DFT results

Experiment gives ClTl (Pm-3m) a cohesive energy of 2.6 eV per atom. Experiment gives ClTl (cubic, Pm-3m) a density of 7 g/cm³ (293 K). We ran r²SCAN on hexagonal ClTl in P6$_3$/mmc and found that its density ρ is 6.05 g/cc, its energy above the convex hull of competing phases is 22 meV per atom and its cohesive energy of the solid is 2.85 eV per atom.

When RaAg2SiSe4 in I222 is calculated with HSE06, the calculated direct band gap is 1.64 eV.

We ran HSE06 on tetragonal O$_6$PbSn$_5$ in P4mm and found that its total magnetic moment per atom is 0.00 μB/atom.

When tetragonal Sc$_2$SiTi in I-4 is calculated with r²SCAN, the density ρ is 3.48 g/cc, the energy above the convex hull of competing phases is 99 meV per atom, the cohesive energy of the solid is 4.81 eV per atom and the D(E$_F$) is 0.37 per eV per atom.

As measured, unstrained SnO2 (P42/mnm) has a band gap of 3.54 eV. We ran HSE06@PBE on rutile SnO2 in P42/mnm (-4.5% biaxial strain in the (001) plane, other dimensions held) and found that its calculated energy band gap is 3.79 eV.

When Mg (P63/mmc) is measured, the C44 is 16.8 GPa (hcp, single crystal, 298 K), the Poisson's ratio is 0.28 (polycrystal, 293 K), the longitudinal speed of sound is 5700 m/s (hcp, 293 K), the transverse speed of sound is 3.05 km/s (polycrystal, 295 K) and the Debye temperature is 318 K (mean value). We ran PET-MAD-S 1.6 (machine-learned potential) on hexagonal close-packed Mg and found that its elastic constant C$_{44}$ is 20.61 GPa, its isotropic Poisson ratio (VRH) is 0.269, its aggregate compressional wave velocity V$_P$ is 6.062 km s⁻¹, its isotropic aggregate V$_S$ is 3.409 km s⁻¹ and its Θ$_D$ (elastic) is 398.4 K.

Experiment gives C (diamond, Fd-3m) at ambient pressure a highest zone-centre phonon of 1332 cm⁻¹ (single crystal, T2g, Raman). When diamond (C) (at 3 GPa) is calculated with PET-OMAD-S (machine-learned potential) (remark: without LO-TO splitting), the top zone-centre optical mode is 1281 cm^-1.

We ran r²SCAN+rVV10, averaged at 300 K on monoclinic AcRbSe$_4$Si in P2$_1$/m and found that its mean hole effective mass m$_h$* is 0.67 mₑ.

We ran PBEsol on LiLuHg2 in Fm-3m and found that its electron-phonon-coupling-weighted log-average phonon energy is 5.4 meV, its London magnetic penetration depth of the defect-free crystal is 41 nm, its coherence length ξ of the defect-free superconductor is 300 nm, its spread of SC gap Δ(k) over the FS is 31 % and its λ⟨ω²⟩ is 90 meV².

When Sr2ScBiO6 in P4/mmm is calculated with HSE06 (remark: doubtful: the step to a band edge, which was taken from another method's bands, may not hold here), the calculated minimum direct band gap is 0.642 eV.

When trigonal B$_2$NP in P3m1 is calculated with PBE, the heat of formation is -0.23 eV per atom.

When tetragonal CsGdS$_4$ in P4/nbm is calculated with r²SCAN+rVV10, the average volume per atom is 25.6 Å^3/atom.

We ran r²SCAN on orthorhombic B$_2$EuO$_4$ in Fdd2 (remark: the magnetic order is undecided) and found that its largest site-resolved magnetic moment is 6.76 μ_B, its spontaneous magnetization is 0.93 T and its E(lowest non-FM order) − E(FM) is 0.0 meV per magnetic atom.

When monoclinic AlSi$_2$Te$_6$Tl in C2 is calculated with HSEsol, the calculated direct band gap is 1.73 eV, the density ρ is 4.70 g/cc and the energy above the convex hull of competing phases is 66 meV per atom.

We ran r²SCAN on tetragonal PbRh$_2$Sm$_2$ in P4/mbm and found that its average volume per atom is 22.2 Å^3/atom.

We ran r²SCAN on D022 Al$_3$Ta ((110) biaxial strain, ε = -3.6%) and found that its lowest zone-center optical phonon frequency (negative if imaginary) is 181.9 cm^-1.

We ran HSE06 on rhombohedral Ag$_2$MoO$_6$Te in R3 and found that its calculated energy band gap is 3.25 eV.

We ran r²SCAN+U on monoclinic CuF$_6$KMn in C2/c and found that its largest site-resolved magnetic moment is 3.24 μ_B, its spontaneous magnetization is 0.00 T and its E(lowest non-FM order) − E(FM) is -31 meV per magnetic atom.

When orthorhombic Cl$_3$MnTl in Imma is calculated with r²SCAN+U+rVV10, the maximum altermagnetic splitting ΔE$_{max}$ is 0.16 eV, the average AM spin splitting is 0.024 eV and the altermagnetic (AM) stabilisation energy ΔE = min(E$_{non}$-AM) − min(E$_{AM}$) is 10.8 meV per magnetic atom.

We ran r²SCAN on tetragonal SeTh in P4/nmm and found that its resistivity ρ at 300 K is 21.2 micro-ohm cm.

When cubic FeMn$_2$Se$_4$ in Fd-3m is calculated with r²SCAN, the heat of formation is -0.70 eV per atom.

When monoclinic ordered NbI$_{3.5}$Br$_{0.5}$ in Cc is calculated with r²SCAN+D4, the calculated direct band gap is 0.77 eV.

We ran r²SCAN+rVV10 on trigonal GaNOZn in P3m1 and found that its total magnetic moment per atom is 0.00 μB/atom.

We ran PBEsol on cubic ordered Zn$_{0.75}$Cd$_{0.25}$Te in P-43m and found that its Hill-averaged shear modulus G$_H$ is 20.36 GPa, its VRH-averaged elastic modulus E is 53.46 GPa, its maximum phonon frequency at Γ (simulation cell) is 175.0 cm^-1, its mixing energy relative to CdTe and ZnTe in the F-43m structure is 9.977 meV per atom, its isotropic Poisson ratio (VRH) is 0.313 and its aggregate compressional wave velocity V$_P$ is 3.600 km s⁻¹.

When LaCu2Al2 in I4/mmm is calculated with r²SCAN, the ρ$_{ph}$(300 K) along the best-conducting direction (r2SCAN) is 16.43 micro-ohm cm, the resistivity ratio of the least conductive to the most conductive direction at the r2SCAN level is 1.85, the ρ$_{ph}$(77 K) from Ziman's formula with r2SCAN is 3.23 micro-ohm cm, the phonon-limited (1/ρ)(dρ/dT) at T = 300 K from r2SCAN is 0.362 % per K, the r2SCAN Drude scattering time τ at 300 K is 9.2 fs and the ħω_p (r²SCAN) is 5.25 eV.

When tetragonal CeCoIrSi$_2$ in I-4m2 is calculated with r²SCAN, the largest site-resolved magnetic moment is 0.96 μ_B, the spontaneous magnetization is 0.01 T and the unsigned degree of spin polarisation at E$_F$ is 61 %.

When orthorhombic GaMg in Cmcm is calculated with PBEsol with the coupling to phonons, the electronic specific heat coefficient γ is 2.07 mJ/(mol K²).

When trigonal BGaPSb in P3m1 ((0001) biaxial strain, ε = +3%) is calculated with PBEsol, the lattice parameter a is 3.849 angstrom, the lattice parameter c is 6.229 angstrom, the density ρ is 4.848 g/cc, the mean distance to the closest neighbouring atom is 2.176 angstrom, the minimum first-shell distance around B is 1.991 angstrom and the longest B–neighbour distance in the first coordination sphere is 1.991 angstrom.

In the lab, Cu (Fm-3m) shows a volume of 11.58 Å³/atom (diffraction). When fcc Cu is calculated with PET-OMAD-S (machine-learned potential), the average volume per atom is 11.3 Å^3/atom.

We ran r²SCAN on triclinic O$_7$Pb$_4$Rb$_2$ in P-1 and found that its electron density-of-states effective mass is 0.95 mₑ, its electron effective mass in the lightest direction is 0.60 mₑ, its electron effective mass in the heaviest direction is 1.77 mₑ, its energy of the next band above the CBM at the same k-point, relative to the CBM is 1.24 eV, its hole density-of-states effective mass is 2.30 mₑ and its effective hole mass m$_h$* along the direction of smallest mass is 0.81 mₑ.

We ran PBEsol, fully quasi-harmonic on tetragonal B$_2$Ta$_2$W in P4/mbm and found that its fully quasi-harmonic average linear thermal expansivity at 300 K using the PBEsol functional is 4.9 10⁻⁶/K.

In experiments on ClKO3 (Pnma), the volume is 17.35 Å³/atom (296 K, diffraction). When orthorhombic ClKO$_3$ in Pnma is calculated with r²SCAN, the average volume per atom is 17.0 Å^3/atom.